{"formula": "Sn₂BaTe₂S", "sg": "Pm, No. 6", "xc": "DFT (r2SCAN)", "formation energy [eV per atom]": -0.95}
{"formula": "Pd₅Rb₂O₁₀", "sg": "C2/m, No. 12", "case": "ISPIN = 1", "xc": "DFT (r2SCAN)", "formation energy [eV per atom]": -0.73}
{"formula": "KBaGeSi3", "sg": "P21", "xc": "DFT (r2SCAN)", "density [g/cm³]": 3.61, "energy above competing phases [meV/atom]": 122, "cohesive energy [eV/atom]": 3.66, "states at Fermi level [per eV per atom]": 0.53}
{"formula": "Lu₂BaS₄", "sg": "Amm2, No. 38", "xc": "hybrid DFT (HSE06)", "calculated least direct gap [eV]": 2.72}
{"formula": "SnCs₂O₂S", "sg": "Cmcm, No. 63", "xc": "r2SCAN+rVV10", "density [g/cm³]": 5.11, "energy above competing phases [meV/atom]": -42, "cohesive energy [eV/atom]": 3.99}
{"formula": "Zn₂Pu", "sg": "Fd3̄m, No. 227", "xc": "DFT (r2SCAN)", "volume [Å³ per atom]": 18.8, "expt.": "volume = 19.47 Å³/atom (diffraction)"}
{"formula": "Sb₆O₁₃", "sg": "C2, No. 5", "xc": "DFT (r2SCAN)", "density [g/cm³]": 5.59, "energy above competing phases [meV/atom]": 37, "cohesive energy [eV/atom]": 4.18}
{"formula": "tetragonal perovskite lead titanate", "case": "(001) biaxial strain, ε = -1%", "xc": "vdW-DF2", "remark": "doubtful", "electron effective mass [electron masses]": 0.88}